With r2SCAN, we obtain for Sr₂Ir₃Ga₉ (space group C2/c, monoclinic) a formation energy of -0.6 eV atom⁻¹.
With r2SCAN, we obtain for Sc₂Pd₃Ag₃ (space group P6₃/mmc, hexagonal) a formation energy of -0.5 eV atom⁻¹.
With SOGGA11, we obtain for Cu2GeSe3 (space group Cm) (remark: doubtful: it includes the strain energy of another functional's geometry) a formation energy of -0.1 eV atom⁻¹. When Cu2GeSe3 (Cc) is measured, the formation enthalpy is -170 kJ/mol (at 298 K, by electromotive force measurements).
With vdW-DF2, we obtain for LaNiC₂ (space group Amm2, orthorhombic) a formation energy of -0.3 eV atom⁻¹.
With r2SCAN, we obtain for BaCoIn6 (space group P4/mmm) a formation energy of -0.3 eV atom⁻¹.
Calculations on Ni4In2RhSbO12 (space group R3) with r2SCAN+U yield a formation energy of -1.4 eV atom⁻¹.
With HSE06, we obtain for Ge3SiC2 (space group Imm2) (remark: doubtful: it includes the strain energy of another functional's geometry) a formation energy of 1.0 eV atom⁻¹.
With r2SCAN, we obtain for PtP₃ (space group Im3̄, cubic) a formation energy of -0.4 eV atom⁻¹.
With r2SCAN+U, we obtain for MnSnF₄ (space group C2/c, monoclinic) a formation energy of -2.6 eV atom⁻¹.
Calculations on Cr₃WTi₂C₆ (space group C2/m, monoclinic) with SevenNet-0 (machine-learned potential) yield a formation energy of -0.3 eV atom⁻¹.
Calculations on Zr₃In (space group P6₃/mmc, hexagonal) with PBEsol yield a formation energy of -0.3 eV atom⁻¹.
Calculations on Tl₂CdMnF₆ (space group Fm3̄m, cubic) with r2SCAN+U yield a formation energy of -2.4 eV atom⁻¹.